First-principles data

At the r2SCAN+U level, monoclinic BaGaUO5 [C2/c] shows an avg. Bader charge (Ba) of 1.63 e, an avg. Bader charge (Ga) of 1.92 e, an avg. Bader charge (U) of 2.86 e and an avg. Bader charge (O) of -1.28 e.
According to r2SCAN, rhombohedral LiBiS2 [R-3m] has an average electron effective mass of 0.33 m0.
At the r2SCAN level, tetragonal Pd14GaSn [P4/mmm] shows a maximum ρλ over the transport axes of 10.1 ×10⁻¹⁶ Ω m².
According to EV93, rhombohedral Sc2S3 (discandium trisulfide) [R-3c] has a mean electronic dielectric constant ε∞ of 7.601, a directionally averaged long-wavelength refractive index of 2.757 and a refractive index difference ne − no of 0.031.
According to r2SCAN+D4, tetragonal SrCu2O2 [I4_1/amd] (-0.8% strain applied along the [110] axis) has a computed band gap Eg of 2.0 eV. In the lab, unstrained SrCu2O2 (I41/amd) shows a band gap of 3.34 eV (polycrystal, spectroscopic ellipsometry).
At the PBEsol level, Ca6Sc2O [Fm-3m] shows a compression modulus of 29 GPa.
According to r2SCAN, tetragonal ordered Hf0.5Zr0.5CoIrZn [P-4m2] has a Fermi-level density of states of 0.34 per eV per atom.
At the r2SCAN+rVV10 level, tetragonal La2SiO2 [I4/mmm] shows a formation energy of -2.5 eV/atom.